DFT results

a-Al2O3-HfO2-Y2O3 (molar ratio 30.9:52.9:16.2); r2SCAN+rVV10 (remark: a learned potential made the glass; this method failed its lab check; its conductivities tend to be low); 100 K thermal conductivity by the Allen-Feldman (AF) method 0.397 W/(m K); 150 K thermal conductivity by the Allen-Feldman (AF) method 0.570 W/(m K); 200 K thermal conductivity by the Allen-Feldman (AF) method 0.703 W/(m K); 250 K thermal conductivity by the Allen-Feldman (AF) method 0.803 W/(m K); 400 K thermal conductivity by the Allen-Feldman (AF) method 0.969 W/(m K); 500 K thermal conductivity by the Allen-Feldman (AF) method 1.02 W/(m K)
CoCr(BO3)2 in R-3; r2SCAN+U shifted to the HSE06 gap; optical absorption edge at 1 μm⁻¹ (direct transitions only) 3.73 eV; calculated absorption onset relative to the band gap 0.17 eV; optical absorption edge at 10 μm⁻¹ (direct transitions only) 4.03 eV; linear absorption coefficient (direct transitions, 589 nm) 0.00 per μm; ideal solar cell efficiency η (thickness L = 0.5 μm, direct absorption) 0.5 %
BaMg2IrGe in P4/mmm, tetragonal; r²SCAN; product of resistivity and electron mean free path along the least favourable axis 35.4 ×10⁻¹⁶ Ω m²; transport spin polarisation 16 %
C6H16O4P2 in P-1; r2SCAN+D3(BJ); V/N 8.6 Å³ per atom [experiment: volume 9.21 Å³/atom (294 K, diffraction)]
Zr2Fe2Al in Immm, -3% uniaxial strain along [100]; EAM (force field) (remark: without LO-TO splitting); highest optical phonon frequency at Γ 373 cm-1
WMo in P4/nmm, tetragonal; r²SCAN; unscreened free-carrier plasma energy ħω_p 7.42 eV; lowest plasmon energy 10.79 eV; solar absorptivity of the opaque material 36 %; visible light transmittance of a 10 nm film 15 %; hyperbolic window width 0.00 eV; mean imaginary dielectric constant ε₂ due to interband transitions at wavelengths of 800 to 2500 nm 22
BaGa2SiSe6 in P1, triclinic; r2SCAN+rVV10; calculated E_gap 2.54 eV [experiment: BaGa2SiSe6 (trigonal, R3): band gap 2.88 eV]
DyPdGa in Pnma; r²SCAN; intraband plasma frequency Ω_p 3.9 eV; RMS Fermi speed 0.47 ×10⁶ m/s; ω_log 9.1 meV; Allen–Dynes root-mean-square phonon frequency ω_2 12 meV; λ⟨ω²⟩ 76 meV²; energy below which phonons contribute 50% of the EPC constant λ 9.4 meV
Rh2S2BrCl in Cm, monoclinic; r2SCAN+rVV10; ΔE_hull 27 meV/atom; E_coh per atom 4.11 eV atom⁻¹; crystal density 5.24 g/cm^3
low quartz (silicon(IV) oxide), sodium interstitial adjacent to a carbon dopant on a silicon site; HSE06 (remark: the host may rearrange around C_Si–Na_i(-2); some electrons of C_Si–Na_i(-2) may be the host's own; C_Si–Na_i can rearrange into a lower defect; shallow levels aren't counted); most negative thermodynamically stable charge state -2 e
Sn3Bi in Immm, orthorhombic; r2SCAN+rVV10; electric field gradient (EFG) V_zz at bismuth nuclei -20.5 ×10²¹ V/m²; asymmetry parameter η of the Bi EFG tensor 0.47; absolute value of the nuclear quadrupole coupling constant of bismuth 209 MHz; highest Bi NQR frequency 34.2 MHz
a-C33Si67 (2.352 g/cm3); r2SCAN+rVV10 (remark: a learned potential made the glass); c_v (harmonic, 500 K) 0.939 J/g·K; c_v (harmonic, 600 K) 0.981 J/g·K